NaAg2BiCl6 [R-3], temperature: 300; PET-OMAD, anharmonic (SCPH), at 300 K (on a structure that the potential relaxed and DFT didn't); volume at 300 K by SCPH in a learned potential: 27.05 Å³ per atom; vibrational entropy at 300 K by SCPH in a learned potential: 448 J/(mol K)
K3BiF6 [R3], temperature: 300; PET-OMAD, anharmonic (SCPH), at 300 K (on a structure that the potential relaxed and DFT didn't); volume at 300 K by SCPH in a learned potential: 20.35 Å³ per atom; vibrational entropy at 300 K by SCPH in a learned potential: 354 J/(mol K)
Bi2Ni5O12 [C2/m], temperature: 300; PET-OMat, anharmonic (SCPH), at 300 K (on a structure that the potential relaxed and DFT didn't); volume at 300 K by SCPH in a learned potential: 11.75 Å³ per atom; vibrational entropy at 300 K by SCPH in a learned potential: 380 J/(mol K)
RbSiBO4 [F-43m], temperature: 300; PET-MAD, anharmonic (SCPH), at 300 K, on a structure that the potential relaxed and DFT didn't; volume at 300 K by SCPH in a learned potential: 13.01 Å³ per atom; vibrational entropy at 300 K by SCPH in a learned potential: 109.9 J/(mol K)
Ti3PdPt2Ge3 [P3m1], temperature: 300; PET-OMAD, anharmonic (SCPH), at 300 K, on a structure that the potential relaxed and DFT didn't; volume at 300 K by SCPH in a learned potential: 17.32 Å³ per atom; vibrational entropy at 300 K by SCPH in a learned potential: 277.2 J/(mol K)
Ag2CaCdI6 [R-3], temperature: 300; PET-OMAD, anharmonic (SCPH), at 300 K (on a structure that the potential relaxed and DFT didn't); volume at 300 K by SCPH in a learned potential: 34.17 Å³ per atom; vibrational entropy at 300 K by SCPH in a learned potential: 532 J/(mol K)
CsF [P63/mmc], temperature: 300; PET-OMAD, anharmonic (SCPH), at 300 K (on a structure that the potential relaxed and DFT didn't); volume at 300 K by SCPH in a learned potential: 26.99 Å³ per atom; vibrational entropy at 300 K by SCPH in a learned potential: 92.2 J/(mol K) [experiment: CsF (Fm-3m): volume 27.11 Å³/atom (diffraction), standard entropy 92.8 J/(mol K) (298.15 K, evaluated compilation)]
ThOTe [P4/nmm], temperature: 300; PET-MAD, anharmonic (SCPH), at 300 K, on a structure that the potential relaxed and DFT didn't; volume at 300 K by SCPH in a learned potential: 23.27 Å³ per atom; vibrational entropy at 300 K by SCPH in a learned potential: 103.5 J/(mol K) [experiment: volume 21.27 Å³/atom (100 K, diffraction)]
Cs3TeS3Cl [P6_3mc], temperature: 300; PET-MAD, anharmonic (SCPH), at 300 K, on a structure that the potential relaxed and DFT didn't; volume at 300 K by SCPH in a learned potential: 43.67 Å³ per atom; vibrational entropy at 300 K by SCPH in a learned potential: 378.4 J/(mol K)
LiRh6SiB3 [P-6m2], temperature: 300; PET-OMAD, anharmonic (SCPH), at 300 K, on a structure that the potential relaxed and DFT didn't; volume at 300 K by SCPH in a learned potential: 11.33 Å³ per atom; vibrational entropy at 300 K by SCPH in a learned potential: 258 J/(mol K)
PbBiO2F [P-1], temperature: 300; PET-MAD, anharmonic (SCPH), at 300 K, on a structure that the potential relaxed and DFT didn't; volume at 300 K by SCPH in a learned potential: 18.01 Å³ per atom; vibrational entropy at 300 K by SCPH in a learned potential: 165.0 J/(mol K)
SrAlSbTe [P3m1], temperature: 300; PET-OMAD, anharmonic (SCPH), at 300 K, on a structure that the potential relaxed and DFT didn't; volume at 300 K by SCPH in a learned potential: 33.03 Å³ per atom; vibrational entropy at 300 K by SCPH in a learned potential: 165.6 J/(mol K)